Simulation summary

r2SCAN predicts that ScZnGaSi in Pmmm, orthorhombic has a reflectance at 450 nm of 64 %, a reflectance at 550 nm of 66 %, a reflectance at 633 nm of 64 % and a reflectance at 650 nm of 64 %.
a hybrid's calculation of manganese's light (HSE06 ΔSCF on r²SCAN+U's structure, scaled to measurement) gives MgO in Fm-3m, cubic a Mn²⁺ emission energy of 1.623 eV.
r2SCAN predicts that ordered V2In0.5Al0.5 in P4/mmm, tetragonal has a net magnetization of 0.00 μB per atom.
r2SCAN gives Ba7CuAu4 in Cm a ρλ along the worst axis of 53.8 ×10⁻¹⁶ Ω m².